When electrons in TaBO4 (I41/amd) is calculated with r2SCAN + spin-orbit coupling, the S (900 K, doping 1e+18 cm⁻³) is -867 μV/K, the S (900 K, doping 1e+19 cm⁻³) is -669 μV/K, the S (900 K, doping 1e+20 cm⁻³) is -470 μV/K and the S (900 K, doping 1e+21 cm⁻³) is -270 μV/K. We ran PET-OMat-S (machine-learned potential) on PdCu4Sn (F-43m) and found that its longitudinal acoustic velocity (polycrystalline average) is 4.110 km s⁻¹, its shear sound speed (polycrystalline) is 1.776 km s⁻¹ and its Debye temperature from elastic constants is 247.3 K. We ran DFT (r2SCAN) on the (100) SrSi7N10 surface (Pc) (outermost layer half a plane of Sr, subsurface N, from the bulk band edges) and found that its surface EA is 1.07 eV. We ran r2SCAN+rVV10 with HSE06 band edges on the 2D heterostructure SnSe2/WSSe (remark: unreliable, as it has next to no gap; this method failed a lab check: barrier for holes) and found that its valence band step from SnSe2 to WSSe is 1.25 eV. We ran DFT (r2SCAN) on Y4RhPd3 (Pmm2) and found that its Drude plasma frequency is 4.05 eV, its Fermi-surface rms average of vF is 4.55 ×10⁵ m/s, its product of resistivity and mean free path is 14.5 ×10⁻¹⁶ Ω m², its minimum plasma frequency is 2.86 eV, its maximum plasma frequency is 4.88 eV and its figure of merit ρλ along the optimal transport axis is 10.5 ×10⁻¹⁶ Ω m². We ran r2SCAN with HSE06 band edges on a Ca/AlN (000-1) Schottky junction (remark: this method failed its lab check) and found that its n-SBH is 2.05 eV and its p-SBH is 3.56 eV. We ran DFT (PBEsol) on Sr3Au6Zn3AlGa2 (F222) (-1.5% biaxial strain in the (010) plane) and found that its cell volume per atom is 20.8 Å^3/atom. We ran DFT (r2SCAN) on the (0001) PtTi8As4Te8 surface (R-3m) and found that its surface formation energy is 0.18 J/m^2. We ran HSEsol on CaBeNH (P3m1) and found that its calculated bandgap energy is 2.69 eV. In experiments on CeRu2Si2 (I4/mmm), the volume is 17.15 Å³/atom (diffraction). We ran BEEF-vdW on CeRu2Si2 (I4/mmm) and found that its cell volume per atom is 17.2 Å^3/atom. When Zn6Si2NF (Fm-3m) is calculated with DFT (PBEsol) (remark: without LO-TO splitting), the highest-frequency Γ mode without LO–TO splitting is 427 cm-1. When SnO (Pca21) is calculated with r2SCAN + spin-orbit coupling, the conductivity-to-relaxation-time ratio (undoped, a direction, 900 K) is 6.6e-05 ×10¹⁸ per Ω m s, the σb/τ (undoped, 900 K) is 0.00011 ×10¹⁸ per Ω m s and the intrinsic electrical conductivity in the c direction divided by the relaxation time at 900 K is 9.3e-05 ×10¹⁸ per Ω m s. When Cs2Cd2Te2S (C2/m) is calculated with r2SCAN+rVV10, the cell volume per atom is 36.9 Å^3/atom. We ran DFT (r2SCAN) on InGeTaS5 (P-1) and found that its electric field gradient (EFG) Vzz at indium nuclei is -5.27 ×10²¹ V/m², its (Vxx − Vyy)/Vzz at the In site is 0.73, its unsigned quadrupole coupling constant (QCC) of In is 98.4 MHz, its highest-frequency In NQR line is 15.7 MHz, its electric field gradient (EFG) Vzz at germanium nuclei is 4.09 ×10²¹ V/m² and its (Vxx − Vyy)/Vzz at the Ge site is 0.27. When Ni(BF4)F (C2/c) is calculated with hybrid DFT (HSE06), the clamped-ion dielectric permittivity ε(∞) is 2.00, the optical refractive index is 1.41, the birefringence Δn is 0.041, the electronic zero-frequency reflectivity R(0) is 0.029 and the αel is 4.83 Å³ per formula unit. When C10H8ClMnN3O2 (P-1) is calculated with r2SCAN+rVV10, the dNN(C–H) is 1.08 angstrom, the dNN(C–O) is 1.26 angstrom, the dNN(C–N) is 1.34 angstrom, the smallest nitrogen–nitrogen separation d_min is 1.34 angstrom, the dNN(Mn–N) is 2.19 angstrom and the dNN(Mn–Cl) is 2.48 angstrom.